Simulation summary

blue gold (AuIn<sub>2</sub>) ((001) biaxial strain, ε<sub>∥</sub> = -3%, ε<sub>⊥</sub> = 0) was studied in PW91, where its computed electronic band gap equals 0.0 eV. Experiment gives unstrained AuIn2 (Fm-3m) a band gap of 0 eV (a metal, no gap).

cubic nickel gallium silicide Ni<sub>3</sub>Ga<sub>4</sub>Si<sub>3</sub> [Im-3m, cubic] was studied in DFT (r2SCAN), where its computed electronic band gap equals 0.0 eV.

rhombohedral MgCN<sub>2</sub> [R-3m, rhombohedral] was studied in DFT (PBEsol), where its K<sub>0</sub> equals 102 GPa.

Within r2SCAN+rVV10, KCu2ClF5 [Ima2] is found to have a density of 3.50 g/cc, a cohesive energy of the solid of 3.61 eV atom⁻¹ and a DOS at E<sub>F</sub> of 0.185 per eV per atom.